When TlS (TlSe type (B37), tetragonal, I4/mcm, 16 atoms per cell, X-ray diffraction) is measured, the cell volume is 412.7 Å³. Researchers measured PH3O4 (P212121, 64 atoms per cell, 295 K, diffraction) and found that its cell volume is 553.1 Å³. When EuCd2Sb2 (trigonal, P-3m1, 5 atoms per cell, single crystal, single-crystal X-ray diffraction) is measured, the cell volume is 147 Å³. When UIr2 (C15, Fd-3m, 24 atoms per cell) is measured, the cell volume is 421.1 Å³. Researchers measured Na3YCl6 (P21/c, 20 atoms per cell, 293 K, diffraction) and found that its cell volume is 504.5 Å³. When ThSi2Ni2 (I4/mmm, 10 atoms per cell, diffraction) is measured, the cell volume is 158.7 Å³. When Dy3GaFeS7 (P63, Z = 2, 293 K, diffraction) is measured, the cell volume is 487.2 Å³. Researchers measured LiMn2O4 (Fd-3m, 56 atoms per cell, diffraction) and found that its cell volume is 561 Å³. When TlCl (Pm-3m, 2 atoms per cell, 298 K) is measured, the cell volume is 56.73 Å³. Researchers measured In2O3 (cubic bixbyite, Ia-3, 80 atoms per cell, single crystal, flux-grown) and found that its cell volume is 1036 Å³. When NaCrS2 (F5_1 type, R-3m, hexagonal axes, Z = 3) is measured, the cell volume is 211.2 Å³. When K2Ge8O17 (Pnma, Z = 4, 293 K, diffraction) is measured, the cell volume is 1573 Å³. Researchers measured BaB6 (cubic hexaboride, Pm-3m, Z = 1) and found that its cell volume is 77.75 Å³. When MoB2 (C32, P6/mmm, Z = 1) is measured, the cell volume is 25.3 Å³. When LaOI (PbFCl type, P4/nmm, 6 atoms per cell) is measured, the cell volume is 156.7 Å³. When LiOH (red PbO type, P4/nmm, Z = 2) is measured, the cell volume is 54.5 Å³.